Simulation summary

* amorphous InGaZnO4, interstitial Ag: HSE (remark: this method missed its lab check; a learned potential made the glass; often inside a band) standard deviation over sites of the vertical level above valence band (charge +2 to +3) 0.30 eV, standard deviation over sites of the vertical level above valence band (charge +1 to +2) 0.11 eV
* K2CdI4 (P21/m): r2SCAN+rVV10 mean Bader basin volume (K) 23.5 Å³, mean Bader basin volume (Cd) 22.3 Å³, mean Bader basin volume (I) 55.9 Å³
* CeAu4Zn2 (I4/mmm): r²SCAN states at the Fermi level 0.50 per eV per atom
* aluminogermanate sodalite Na4Al3Ge3O12Br, T = 600 K: r²SCAN frequency below which heat is carried in 100 nm grains (50%) 44 cm-1, frequency below which heat is carried in 100 nm grains (90%) 151 cm-1
* LiBaPuS3 (Cmcm): r²SCAN calculated least direct gap 0.79 eV, calculated band gap with spin-orbit coupling 0.51 eV
* Ba5SeS4 (Immm), electrons: HSE06 with spin–orbit coupling highest power factor over relaxation time (300 K) 9.7 ×10¹⁰ W/(m K² s), highest power factor over relaxation time (600 K) 28 ×10¹⁰ W/(m K² s), highest power factor over relaxation time (900 K) 52 ×10¹⁰ W/(m K² s)
* Y2CoRhC (P4/mmm): r²SCAN net moment 0.00 μB/atom
* Sc6SnGe2S3 (C2/m): r²SCAN nearest neighbours (Sc–S) 2.61 Å, nearest neighbours (Sc–Ge) 2.70 Å, nearest neighbours (Sc–Sn) 2.83 Å
* Sb4O5Br2 (P21/c), lead replacing antimony (PbSb) (4-fold site), with 6.25% lead: HSE (remark: doubtful: the cell isn't fully relaxed) calculated widest gap near the Fermi level 3.229 eV, calculated gap between filled and empty levels 0.000 eV; vs experimental value: undoped Sb4O5Br2 (P21/c): band gap = 3.4 eV (powder, UV-vis absorption edge)
* Sc11Nb3O24 (P1), titanium replacing niobium (TiNb), 1a (0.1, 0.58, 0.29): HSE transition level above valence band (+2/+1) 0.73 eV, transition level below conduction band (+2/+1) 4.07 eV, transition level above valence band (+1/-1) 1.09 eV, transition level below conduction band (+1/-1) 3.71 eV
* ScZrGa2 (Amm2): r²SCAN electrons per atom (filled shells, Sc 3d) 1.7, band centre from the Fermi level (filled shells, Sc 3d) -1.32 eV, electrons per atom (filled shells, Zr 4d) 3.0, band centre from the Fermi level (filled shells, Zr 4d) -1.51 eV, electrons per atom (filled shells, Ga 4s) 1.1, band centre from the Fermi level (filled shells, Ga 4s) -6.45 eV
* Li6NICl2 (C2/m): r2SCAN shifted to the HSE06 gap refractive index at long wavelengths 1.80, electronic permittivity 3.26, refractive index at 589 nm 1.86, birefringence at long wavelengths 0.049, birefringence at 589 nm 0.057, Abbe number 20
* BaIn2Te4 (Cccm): MS-B86bl (remark: doubtful: it includes the strain energy of another functional's geometry) energy of formation -0.83 eV/atom
* AgRhTe4 (P2/m): r2SCAN+rVV10 shear modulus 26.2 GPa, Young's modulus 65.3 GPa, Poisson ratio 0.25, density 7.62 g/cm³, hydrostatic bulk modulus 40.7 GPa, universal anisotropy index 0.66
* Sm2GeB2O8 (Pbcn): r²SCAN electron Frohlich coupling 2.60, electron polaron binding 170 meV, electron polaron mass 1.2 m_e, mean longitudinal polar phonon 63 meV
* tetragonal yttrium niobate: r²SCAN energy of formation -3.47 eV/atom
* Fr2TaBr6 (Fm-3m): r2SCAN+rVV10 nearest neighbours (Ta–Br) 2.58 Å, nearest neighbours (Fr–Br) 3.82 Å
* zinc-blende gallium arsenide, interstitial iron atom (Fe_i): DD-RSH-CAM (remark: further charges may be stable) emission width at 300 K (hole capture at charge +1) 0.25 eV
* La2Si2O7 (011) on top of ZnSiN2 (010): r2SCAN+rVV10 work of separation 1.22 J/m², shortest distance across 1.90 Å, interface dipole -3.00 eV
* RbSc(SO4)2 (P-3m1), free holes: r2SCAN with spin–orbit coupling Seebeck coefficient at 300 K (doping 1e+18 per cm³) 789 μV/K, Seebeck coefficient at 300 K (doping 1e+19 per cm³) 590 μV/K, Seebeck coefficient at 300 K (doping 1e+20 per cm³) 392 μV/K, Seebeck coefficient at 300 K (doping 1e+21 per cm³) 194 μV/K
* YVN2 (P63/mmc): r²SCAN electrons per atom (filled shells, Y 4d) 1.6, band centre from the valence band top (filled shells, Y 4d) -4.11 eV, electrons per atom (filled shells, V 3d) 3.4, band centre from the valence band top (filled shells, V 3d) -2.68 eV, electrons per atom (filled shells, N 2p) 4.1, band centre from the valence band top (filled shells, N 2p) -4.32 eV
* Ta3Co5 (Cmcm): r²SCAN energy of formation -0.11 eV/atom
* V3Ge (110) on top of ZnSe (110): r2SCAN+rVV10 shortest distance across 2.44 Å, interface dipole -0.348 eV
* CaLaPd8B2 (P6/mmm): r²SCAN permittivity at 633 nm (ε1) -1.9, permittivity at 633 nm (ε2) 17